Computed values

PBE0 run on wurtzite AlN (space group #186), pair made of a Hf-on-Al substitution and a S-on-N substitution (Hf_Al–S_N) finished: E_bind (energy cost of separating the pair) for Hf_Al⁺¹ + S_N⁺¹ ⇌ (Hf_Al–S_N)⁺² = -0.77 eV, E_bind (energy cost of separating the pair) for Hf_Al⁰ + S_N⁺¹ ⇌ (Hf_Al–S_N)⁺¹ = 0.36 eV, E_bind (energy cost of separating the pair) for Hf_Al⁰ + S_N⁰ ⇌ (Hf_Al–S_N)⁰ = 1.03 eV
r²SCAN+rVV10 run on ordered SnSe₀.₂₅S₀.₇₅ (space group #6), 300 K finished: phononic part of the thermal conductivity for heat flow along the crystallographic a axis = 1.5 W/(m K), κL,b = 3.4 W/(m K), lattice thermal conductivity along [001] = 0.98 W/(m K)
GGA-PBEsol run on IrBaO₃ (space group #186) finished: volume per atom = 14.7 Å^3/atom; vs expt.: IrBaO3 (Pm-3m): volume = 13.79 Å³/atom (diffraction)
r²SCAN run on Al₅RhSc (space group #123) finished: 3d orbital population per Sc atom (occupied states) = 2.2, DOS-weighted average of E − EF over occupied Sc 3d states = -2.15 eV, 4d orbital population per Rh atom (occupied states) = 8.5, DOS-weighted average of E − EF over occupied Rh 4d states = -3.59 eV, 3p orbital population per Al atom (occupied states) = 2.1, DOS-weighted average of E − EF over occupied Al 3p states = -3.64 eV
r²SCAN run on Co₅Y₈ (space group #14), neutral Co monovacancy (V_Co), Wyckoff position 4e at (0.34, 0.03, 0.22), Co-rich limit finished: ΔEf without atomic relaxation = 0.69 eV, change in net magnetic moment = 0.2 μ_B
r²SCAN+rVV10 run on Sn₂In₂Se₅ (space group #12) finished: average In Bader charge = 1.14 e, average Sn Bader charge = 0.87 e, average Se Bader charge = -0.80 e
r²SCAN run on RuSc₃K₄O₈ (space group #166) finished: E above hull = 45 meV atom⁻¹, crystal binding energy relative to isolated atoms = 5.34 eV/atom, mass per unit volume = 4.04 g/cm³
r²SCAN+rVV10 run on TlLi₂Na₃I₆ (space group #12) finished: principal EFG component Vzz at the Li site = 0.006 ×10²¹ V/m², electric field gradient asymmetry η at the lithium nucleus = 0.96, abs(CQ) for Li = 0.0057 MHz, frequency of the uppermost Li NQR line = 0.0032 MHz, principal EFG component Vzz at the Tl site = -2.60 ×10²¹ V/m², electric field gradient asymmetry η at the thallium nucleus = 0.36
HSE run on 4H-SiC (space group P63mc), B on C's site next to Mg on Si's site (remark: B_C–Mg_Si(+3) can rearrange into a lower defect; B_C–Mg_Si can rearrange into a lower defect) finished: net spin magnetic moment ms at defect charge +3 = 0 μ_B
r²SCAN run on GaCoRhFe (space group #216), Sn-on-Ga substitution (Sn_Ga), 1 out of 8 finished: total magnetization of the cell = 41 μ_B, maximum local spin moment = 3.257 μ_B
r²SCAN run on MnYbSi (space group #62) finished: bare plasma frequency ωpl = 1.17 eV, vF,rms = 1.27 ×10⁵ m/s, ρ0 × λ = 50.7 ×10⁻¹⁶ Ω m², lowest plasma frequency ωp = 1.07 eV, Drude plasma energy (maximum over directions) = 1.26 eV, figure of merit ρλ along the optimal transport axis = 39.2 ×10⁻¹⁶ Ω m²
HSE run on CrAlY₂O₆ (1 1 -3) (space group #14), O termination above 3 O, from the bulk band edges finished: surface ionization potential = 6.85 eV